DFT results

AlB2-type NbB2 in P6/mmm | PET-OMAD-S (machine-learned potential) | average linear CTE at 300 K: 8.381 ppm/°C | thermodynamic Grüneisen parameter γth at 300 K: 2.077 | Cp(300 K): 50.73 J/(mol K) | entropy at 298.15 K: 40.71 J/(mol K) [lab value: linear thermal expansion coefficient 8 10⁻⁶/K (300 to 1300 K), heat capacity 48 J/(mol K) (hexagonal), standard entropy 39 J/(mol K) (298 K)]
zinc-blende AlP | LDA | average linear CTE at 300 K: 2.869 ppm/°C | thermodynamic Grüneisen parameter γth at 300 K: 0.456 | Cp(300 K): 41.18 J/(mol K) | entropy at 298.15 K: 42.00 J/(mol K) [lab value: linear thermal expansion coefficient 4.5 10⁻⁶/K (zinc blende), heat capacity 42 J/(mol K) (298 K), standard entropy 11.3 cal/(mol K) (298 K)]
CsI in Fm-3m | PBEsol | average linear CTE at 300 K: 40.60 ppm/°C | thermodynamic Grüneisen parameter γth at 300 K: 1.656 | Cp(300 K): 52.64 J/(mol K) | entropy at 298.15 K: 126.22 J/(mol K) [lab value: CsI (CsCl type, Pm-3m): linear thermal expansion coefficient 48 10⁻⁶/K (single crystal); CsI (Pm-3m): Grüneisen parameter 1.94, heat capacity 51.9 J/(mol K) (298 K), standard entropy 127 J/(mol K) (298 K)]
B1 RbCl, at 1 GPa | PET-OMAD-S (machine-learned potential) | average linear CTE at 300 K: 29.11 ppm/°C | thermodynamic Grüneisen parameter γth at 300 K: 1.524 | Cp(300 K): 50.78 J/(mol K) | entropy at 298.15 K: 91.84 J/(mol K) [lab value: RbCl (Fm-3m) at ambient pressure: Grüneisen parameter 1.44, heat capacity 52.38 J/(mol K) (298 K); RbCl (cubic, Fm-3m) at ambient pressure: standard entropy 96 J/(mol K) (298 K); RbCl (rocksalt, Fm-3m) at ambient pressure: linear thermal expansion coefficient 35.5 10⁻⁶/K (293 K)]
TiRu in R3̄m | PBEsol | average linear CTE at 300 K: 6.382 ppm/°C | thermodynamic Grüneisen parameter γth at 300 K: 1.668 | Cp(300 K): 46.14 J/(mol K) | entropy at 298.15 K: 52.26 J/(mol K)
LaSnPb₂ in P4/mmm | PBEsol | average linear CTE at 300 K: 17.43 ppm/°C | thermodynamic Grüneisen parameter γth at 300 K: 2.040 | Cp(300 K): 103.40 J/(mol K) | entropy at 298.15 K: 208.20 J/(mol K)
Cd₄Te₃Se in P4̄3m | PBEsol | average linear CTE at 300 K: 4.682 ppm/°C | thermodynamic Grüneisen parameter γth at 300 K: 0.501 | Cp(300 K): 194.72 J/(mol K) | entropy at 298.15 K: 371.60 J/(mol K)
ZnSe in Cmc2₁ | PET-OMAD-S (machine-learned potential) | average linear CTE at 300 K: 8.382 ppm/°C | thermodynamic Grüneisen parameter γth at 300 K: 0.906 | Cp(300 K): 47.66 J/(mol K) | entropy at 298.15 K: 73.16 J/(mol K) [lab value: ZnSe (F-43m): linear thermal expansion coefficient 7 10⁻⁶/K (298 K, approximate value), Grüneisen parameter 0.75 (high-temperature value, thermal expansion), standard entropy 16.8 cal/(mol K) (298 K); ZnSe (sphalerite, F-43m): heat capacity 49 J/(mol K)]
zinc-blende BP in F4̄3m | PBE | average linear CTE at 300 K: 3.100 ppm/°C | thermodynamic Grüneisen parameter γth at 300 K: 0.720 | Cp(300 K): 29.68 J/(mol K) | entropy at 298.15 K: 20.02 J/(mol K) [lab value: linear thermal expansion coefficient 3.65 10⁻⁶/K (zincblende), heat capacity 31.34 J/(mol K) (300 K, handbook value), standard entropy 27 J/(mol K)]
Pt₃Ga in I4/mcm | PBEsol | average linear CTE at 300 K: 9.476 ppm/°C | thermodynamic Grüneisen parameter γth at 300 K: 2.547 | Cp(300 K): 99.84 J/(mol K) | entropy at 298.15 K: 159.84 J/(mol K)
La₂SbP in P4/mmm | PBEsol | average linear CTE at 300 K: 11.37 ppm/°C | thermodynamic Grüneisen parameter γth at 300 K: 1.694 | Cp(300 K): 97.92 J/(mol K) | entropy at 298.15 K: 156.84 J/(mol K)
RhPt in P4/mmm | PET-OMAD-S (machine-learned potential) | average linear CTE at 300 K: 8.944 ppm/°C | thermodynamic Grüneisen parameter γth at 300 K: 2.703 | Cp(300 K): 48.58 J/(mol K) | entropy at 298.15 K: 68.22 J/(mol K)